Computed values

r2SCAN predicts that Ga₂BaGe₂O₈ (space group No. 15) has a density of 4.44 g/cm³, an energy above competing phases of 16 meV/atom and a cohesive energy of 5.14 eV/atom. r2SCAN predicts that EuIrGa2 (space group Cmcm) has a density of 10.02 g/cm³, an energy above competing phases of 17 meV/atom, a cohesive energy of 4.43 eV/atom and a states at Fermi level of 0.76 per eV per atom. r2SCAN predicts that Pb₂TlYb₂ (space group No. 65) has a bulk modulus of 43 GPa. r2SCAN gives YMg2F7 (space group P-31m) a volume of 11.2 Å³ per atom. LDA gives BaCuBi (space group P63/mmc) (compare: mixture) a volume in LDA of 28.58 Å³ per atom and a formation energy in LDA of -0.568 eV per atom. Experimentally, it has a volume of 30.43 Å³/atom (diffraction). r2SCAN gives Rh₂RuCa₄H₁₂ (space group No. 139) a net moment of 0.00 μB per atom. r2SCAN gives MnLa₃As₃O (space group No. 160) a net moment of 0.00 μB per atom. r2SCAN predicts that PdLi₂Si (space group No. 216) has an energy of formation of -0.54 eV per atom. r2SCAN predicts that Yb3LuMg3Al (space group R-3m) has a volume of 26.3 Å³ per atom. linear response in PBEsol predicts that Pb₂NbTi₃C₂ (space group No. 156) has an electron-phonon coupling λ of 0.57. r2SCAN predicts that OsP3 (space group P-1) has a volume of 15.4 Å³ per atom. Boltzmann equation in PET-MAD, on a structure that the potential relaxed and DFT didn't gives CuBSe₂ (space group No. 122) (temperature: 300) a share of the lattice thermal conductivity that is tunnelling between modes at 300 K by the Boltzmann equation in a learned potential of 3 %, a share of the heat-carrying phonons' scattering that is by four-phonon collisions at 300 K by the Boltzmann equation in a learned potential of 8 % and a free path beyond which half of the heat is carried at 300 K by the Boltzmann equation in a learned potential of 82.2 nm. r2SCAN gives rubidium hexafluorohafnate (Rb₂HfF₆) (space group No. 225) an electronic permittivity of 1.99, a lowest optical vibration at Γ of -45 cm⁻¹ and a highest vibration at Γ, with the longitudinal shift of 595 cm⁻¹. MACE-MPA-0 (machine-learned potential) gives CsRbCl2 (space group P-3m1) a lowest optical phonon at the zone centre (negative if imaginary) of 41.16 cm⁻¹. r2SCAN gives BaBeSiO4 (space group Cm) a density of 4.14 g/cm³ and a cohesive energy of 6.31 eV/atom. r2SCAN, for the best-conducting or the mean polarisation predicts that ordered K₀.₅Li₂.₅Sn (space group No. 166) has an energy of the lowest plasmon for the best-conducting or the mean polarisation of 1.80 eV. PBE gives ordered W₀.₂₅Mo₀.₇₅N (space group No. 12) a lowest optical phonon at the zone centre (negative if imaginary) of 60.34 cm⁻¹. PBE predicts that L12 AgAu3 (space group Pm-3m) has an energy of formation of -0.04 eV per atom. PBEsol gives epsilon-titanium hydride (space group No. 139) ((110) in-plane biaxial strain of +0.5%) a lowest optical phonon at the zone centre (negative if imaginary) of 1139 cm⁻¹. r2SCAN gives TaCuNiAl (space group P4mm) a lowest optical phonon at the zone centre (negative if imaginary) of 137.9 cm⁻¹, a resistivity from phonons at 300 K (in the basal plane) of 17.42 μΩ cm, a resistivity from phonons at 300 K (along c) of 22.68 μΩ cm, an electron-phonon coupling constant λ of 0.627 and an electrons' mean free path at 300 K of 5.564 nm. PBE predicts that Co₃CaB₂ (space group No. 191) has a net moment of 0.00 μB per atom. r2SCAN+rVV10 gives NaBeBO3 (space group P21/c) an energy of formation of -2.55 eV per atom. r2SCAN+rVV10 gives Nb₂PdS₆ (space group No. 12) a width of the hyperbolic range of photon energy of 0.26 eV, a chroma C* of 0.00, a lightness L* of 66, a redness a* of 0.00, a yellowness b* of 0.00 and a least plasma energy over polarisations of 0.24 eV. a learned potential, quasi-harmonic to first order, on a structure that the potential relaxed and DFT didn't predicts that Sn₂Ni₂Tb (space group No. 11) has a mean linear thermal expansion at 300 K by a learned potential of 11.1 10⁻⁶/K, a mean linear thermal expansion from 300 to 1000 K by a learned potential of 11.5 10⁻⁶/K, a mean Grüneisen parameter at 300 K by a learned potential of 1.72 and a thermal pressure coefficient at 300 K by a learned potential of 3.59 MPa/K. r2SCAN predicts that Mn₂OSe (space group No. 115) has an energy of formation of -1.38 eV per atom. HSE06 gives Pt₂Ba₂S (space group No. 166) a theoretical least direct gap of 1.52 eV and a density of 8.12 g/cm³. DD-RSH-CAM with spin-orbit coupling predicts that ZnTe (space group F-43m) has a theoretical band gap of 2.50 eV. Experimentally, ZnTe (F-43m) has a band gap of 2.39 eV (2 K). r2SCAN gives KCuMgS2 (space group I-4m2) a density of 3.00 g/cm³, an energy above competing phases of 14 meV/atom and a cohesive energy of 3.66 eV/atom. r2SCAN with spin-orbit coupling predicts that BaAl2Te4 (space group P4/nbm) has a band gap with spin-orbit coupling in r2SCAN of 1.73 eV. r2SCAN gives ZrMgAc₂O₆ (space group No. 11) a net moment of 0.00 μB per atom. r2SCAN+rVV10 predicts that V₃CuSe₅ (space group No. 1) has an energy of formation of -0.62 eV per atom. r2SCAN+rVV10 gives Sr₂Na₂NF₃ (space group No. 166) a density of 3.91 g/cm³, an energy above competing phases of 56 meV/atom and a cohesive energy of 4.20 eV/atom.